Simulation summary

r2SCAN run on K2SrTh2Mo6O24 (space group P-1) finished: volume = 14 Å³/atom; vs expt.: volume = 14.57 Å³/atom (293 K, diffraction)
r²SCAN+U run on CrF6Li2Tl (space group #15) finished: effective density of valence states at 300 K = 3e+20 per cm³, distance to the next valence band of its spin = 0.00 eV, distance to the valence top of the other spin = 1.00 eV
r²SCAN+rVV10 run on C6H12ClCuNO5 (space group #9) finished: hole mass (along c) = 12 m_e, hole mass (along b) = 25 m_e
HSE06 run on melt-quenched amorphous In–Ga–Zn–O (14.3 at.% In, 14.3 at.% Ga, 14.3 at.% Zn and 57.1 at.% O), Pt_{In} center, mean over sites (remark: this method failed its lab check; a learned potential made the glass) finished: effective correlation energy U (charge 0) = 0.50 eV, effective correlation energy U (charge -1) = 1.28 eV, effective correlation energy U (charge -2) = -0.78 eV
r2SCAN run on F3Ir(0001) surface (space group #167), outermost layer half a layer of Ir, subsurface 3 F finished: work function = 7.1 eV
r2SCAN run on Au2LaPdZn2 (space group #65) finished: calculated band gap = 0.0 eV
HSE06 run on pyrochlore Hf2La2O7, V_{Hf} center finished: transition level above valence band (0/-1) = 1.73 eV, transition level below conduction band (0/-1) = 4.25 eV
r2SCAN run on InMg2Sn2 (space group #127) finished: quadrupole coupling size (In) = 106 MHz, highest NQR line (In) = 17.7 MHz, field gradient Vzz (Sn) = -13.2 ×10²¹ V/m², field gradient's asymmetry (Sn) = 0.57